Simulation summary

compound; symmetry; method; result; expt.
jarosite-type NaV3S2O14H6; -; r2SCAN+U shifted to the HSE06 gap; "long-wavelength limit of the optical refractive index n_∞ 1.72; high-frequency dielectric constant 2.96; refractive index at 589 nm 1.75; Δn (long-wavelength limit) 0.088; Δn(589 nm) 0.111; Abbe number 24"; -
Ga2CaS4; Cccm; r2SCAN shifted to the HSE06 gap; "long-wavelength limit of the optical refractive index n_∞ 2.27; high-frequency dielectric constant 5.14; refractive index at 589 nm 2.35; Δn (long-wavelength limit) 0.159; Δn(589 nm) 0.179; Abbe number 21"; -
petedunnite (ZnCaSi2O6); C2/c; r2SCAN shifted to the HSE06 gap; "long-wavelength limit of the optical refractive index n_∞ 1.70; high-frequency dielectric constant 2.89; refractive index at 589 nm 1.71; Δn (long-wavelength limit) 0.032; Δn(589 nm) 0.033; Abbe number 72"; refractive index = 1.72 (powder, at 589 nm, middle principal value, optical microscopy)
AgK5O2Se; P4/mmm; r2SCAN+rVV10 shifted to the HSE06 gap; "long-wavelength limit of the optical refractive index n_∞ 1.77; high-frequency dielectric constant 3.13; refractive index at 589 nm 1.84; Δn (long-wavelength limit) 0.082; Δn(589 nm) 0.103; Abbe number 14"; -
NpCsBr4; Cmcm; r2SCAN+rVV10 shifted to the HSE06 gap; "long-wavelength limit of the optical refractive index n_∞ 1.75; high-frequency dielectric constant 3.07; refractive index at 589 nm 1.78; Δn (long-wavelength limit) 0.026; Δn(589 nm) 0.032; Abbe number 32"; -
YAgP2Se6; P-31c; r2SCAN+rVV10 shifted to the HSE06 gap; "long-wavelength limit of the optical refractive index n_∞ 2.65; high-frequency dielectric constant 7.02; refractive index at 589 nm 2.90; Δn (long-wavelength limit) 0.279; Δn(589 nm) 0.359; direct optical absorption onset E_onset at 1 μm⁻¹ 2.59 eV"; -
Fe3Ba2O8; P-1; r2SCAN+U shifted to the HSE06 gap; "long-wavelength limit of the optical refractive index n_∞ 2.32; high-frequency dielectric constant 5.36; refractive index at 589 nm 2.57; Δn (long-wavelength limit) 0.493; Δn(589 nm) 0.706; direct optical absorption onset E_onset at 1 μm⁻¹ 2.48 eV"; -
C8H7BrClNO; P21/c; r2SCAN+rVV10 shifted to the HSE06 gap; "long-wavelength limit of the optical refractive index n_∞ 1.79; high-frequency dielectric constant 3.21; refractive index at 589 nm 1.84; Δn (long-wavelength limit) 0.198; Δn(589 nm) 0.228; Abbe number 24"; -